Simulation summary

In vacancy in BiInTe2 (R3m) was studied in r2SCAN+rVV10 with HSE06 band edges (remark: The perfect crystal gains by a distortion that a defect or a carrier set off in another calculation, so it is probably unstable at 0 K, and these numbers are for the undistorted form; Its formation energy is below zero at every Fermi level, so either the crystal takes up this defect in bulk, or a competing phase that would limit it isn't listed), where its ε(-/0) − Ev equals 0.00 eV and its Ec − ε(-/0) equals 0.15 eV. Cs3Na2UCl9 (P-3m1) was studied in r2SCAN+U, where its ab-plane effective electron mass equals 21 m_e. Within r2SCAN+rVV10, the Fm-3m CaF2(110)/R-3 ZnSnF6(01-12) interface is found to have a work of separation W_sep of 0.272 J m-2, a minimum interfacial distance of 2.35 Å and an interfacial dipole of 0.239 eV. Within r2SCAN+U and HSE06, Sr2Co(SeO3)2Cl2 (P21/c) is found to have a low-frequency dielectric constant of 10.7. Within r²SCAN, TiNb5 (Cmmm) is found to have a formation energy from the elements of 0.03 eV/atom. Rb3Ag3Bi2 (R-3m) was studied in r2SCAN+rVV10, where its modulus of rigidity (G) equals 10 GPa and its elastic modulus (E) equals 25 GPa. Within r2SCAN+rVV10 with HSE06 band edges, Im-3m Nb(110) on R-3m Ba3As2O8(01-12) (remark: this method failed a lab check: a barrier's change between two metals on one substrate) is found to have an electron Schottky barrier of 1.57 eV and a hole Schottky barrier of 4.70 eV. BaCaZnIn (F-43m) was studied in PBEsol, where its formation energy from the elements equals -0.29 eV/atom. Mg6Al7 (R-3m) was studied in r²SCAN, where its mean energy for a set of vacant lattice sites equals 0.76 eV. Ca3Ag8BeV16O48 (P1) was studied in PBEsol, where its formation energy from the elements equals -2.10 eV/atom. Within r2SCAN+rVV10, ZnBeTe2 (Cm) (for T = 300 K) is found to have a size of cubic forces relative to harmonic forces in per cent for classical thermal motion of 19, a percentage contribution of four-phonon processes to the scattering of heat-carrying phonons of 10 and a coherence contribution to lattice thermal conductivity in percent of 0.00. the Pm-3m NiAl(111)/P63/mmc MoTe2(0001) interface was studied in r2SCAN+rVV10, where its minimum interfacial distance equals 2.52 Å and its interfacial dipole equals 0.11 eV. Within r²SCAN, AgGa2Sn2 (P4/mbm) is found to have a formation energy from the elements of 0.19 eV/atom. Within HSE06, MgGe2Sn2O5 (Cm) (at the lattice parameters of MgCd2Sn2O5) (remark: doubtful: a control may not isolate what it is meant to, or may not be quite as described) is found to have a calculated Eg^dir of 2.247 eV and a hole effective mass mh* harmonically averaged over directions of 1.196 m_e. Experiment gives RbLiP2O6 (Fdd2) a volume of 14.33 Å³/atom (296 K, diffraction). RbLiP2O6 (Fdd2) was studied in r²SCAN, where its average volume per atom equals 14.4 A^3/atom. Np2Pt2Sn (P4/mbm) was studied in HSE06, where its calculated energy gap equals 0.00 eV.